ordered CuAlTe$_{1.5}$Se$_{0.5}$ [C2], (110) slab, Te-terminated, with Al beneath, from the bulk band edges by DFT-HSE06 => surface ionization energy 5.63 eV
C$_{2}$H$_{10}$F$_{10}$N$_{2}$Np$_{2}$ [C2/c], (110) slab, terminated by half a layer of F, with F beneath, from the bulk band edges by r2SCAN+rVV10 => surface ionization energy 7.26 eV
double perovskite NaPr$_{2}$IrO$_{6}$, (001) slab, terminated by 0.5 O (out of 2 O), with PrO, PrO, 2 O, NaIr, 2 O, PrO, PrO, 2 O and NaIr beneath, from the bulk band edges by DFT-HSE06 (remark: 4f levels left out) => surface ionization energy 5.58 eV
Nb$_{2}$O$_{3}$ [R-3], (10-11) slab, O-terminated, with O and 2 Nb beneath, from the bulk band edges by DFT-HSE06 => surface ionization energy 4.02 eV
ZrSe$_{2}$ [Pca2$_{1}$], (100) slab, 13.3 Å slab by HSE06@PBE => surface ionization energy 4.56 eV; vs experiment: ZrSe2 (P-3m1): surface ionisation energy 6.12 eV (single crystal, (001) face, photoemission)
beta-BBO (BaB$_{2}$O$_{4}$), (11-20) slab, O-terminated, with O and 2 Ba beneath, from the bulk band edges by DFT-HSE06 => surface ionization energy 6.58 eV
GdNiO$_{2}$ [C2/m], (100) slab by r2SCAN+U => surface ionization energy 3.42 eV
KClO$_{3}$ [Pnma], (010) slab, O-terminated, with KClO beneath, from the bulk band edges by DFT-r2SCAN => surface ionization energy 7.27 eV
Ba(OH)I [Pnma], (100) slab, H-terminated, with Ba beneath, from the bulk band edges by DFT-HSE06 => surface ionization energy 5.56 eV
GaAl$_{2}$As$_{3}$ [Pmn2$_{1}$], (010) slab, 12.1 Å slab by MS2 => surface ionization energy 5.33 eV
In3Ga3STe5 [Cm], sheet, 1 layer by r2SCAN+D4 (remark: doubtful) => surface ionization energy 5.39 eV
ordered In$_{0.5}$Al$_{0.5}$F$_{2}$ [I4/mcm], (001) slab by DFT-r2SCAN => surface ionization energy 5.86 eV
MgTeO$_{4}$ [P2/c], (11-1) slab, O-terminated, with O and O beneath, from the bulk band edges by DFT-r2SCAN => surface ionization energy 8.00 eV
CsK2Br3 [Immm], (010) surface, 10.3 Å film by DFT-HSE06 => surface ionization energy 6.57 eV
In$_{2}$O(PO$_{4}$) [P-1], (01-1) slab, O-terminated, with O and In beneath, from the bulk band edges by DFT-r2SCAN => surface ionization energy 7.41 eV
ZnRhF$_{5}$ [C2/c], (110) slab, Zn-terminated, with F beneath, from the bulk band edges by DFT-r2SCAN => surface ionization energy 7.76 eV
ordered In$_{1.5}$Ga$_{0.5}$O$_{3}$ [Ia-3], (111) slab, terminated by 3 O, with 3 O and 6 O beneath, from the bulk band edges by DFT-r2SCAN => surface ionization energy 6.84 eV
Ni$_{3}$Mo$_{2}$O$_{8}$(SeO$_{3}$) [P-1], (010) slab, terminated by half a layer of O, with Se beneath, from the bulk band edges by DFT-HSE06 => surface ionization energy 8.18 eV
Mg$_{2}$Ga$_{2}$S$_{5}$ [P-3m1], (0001) slab by r2SCAN+rVV10 => surface ionization energy 5.77 eV
Tl$_{2}$SiTe$_{4}$ [Pnma], (100) slab by r2SCAN+rVV10 => surface ionization energy 4.88 eV
SrB$_{2}$O$_{4}$ [Pbcn], (001) slab by r2SCAN+rVV10 => surface ionization energy 6.14 eV
CdGa$_{2}$GeO$_{6}$ [C2/c], (001) slab, 10.5 Å slab by DFT-HSE06 => surface ionization energy 8.02 eV
stannite Cu$_{2}$ZnSiTe$_{4}$ [I-42m], (001) slab by DFT-r2SCAN => surface ionization energy 4.66 eV
HfMoO4 [C2/m], (110) surface, ending in O over Hf, from the bulk band edges by r2SCAN+U => surface ionization energy 6.74 eV
Sr$_{2}$GdO$_{4}$ [Pbam], (100) slab, 6.1 Å slab by DFT-r2SCAN => surface ionization energy 4.82 eV
SrTeF$_{6}$ [C2/m], (100) slab, 8.9 Å slab by DFT-r2SCAN => surface ionization energy 7.75 eV
ordered BeGe$_{0.5}$Si$_{0.5}$As$_{2}$ [I-4], (001) slab, terminated by half a layer of As, with BeGe beneath, from the bulk band edges by DFT-r2SCAN => surface ionization energy 5.39 eV
layered LiRhO2 [R-3m], (0001) surface, ending in half a plane of Li over O, from the bulk band edges by DFT-r2SCAN => surface ionization energy 2.75 eV
ZrW$_{2}$O$_{8}$ [P-3m1], 2D sheet, 2 ML by HSE06+D3(BJ) => surface ionization energy 10.12 eV
ZnVP$_{2}$O$_{7}$ [P2$_{1}$/c], (010) slab, Zn-terminated, with V beneath, from the bulk band edges by r2SCAN+U => surface ionization energy 4.30 eV
Si$_{7}$C [I-42m], (100) slab, 12.9 Å slab by HISS => surface ionization energy 5.12 eV
InSiTe3 [P-31m], (0001) surface, ending in 3 Te over Si, from the bulk band edges by r2SCAN+rVV10 => surface ionization energy 5.36 eV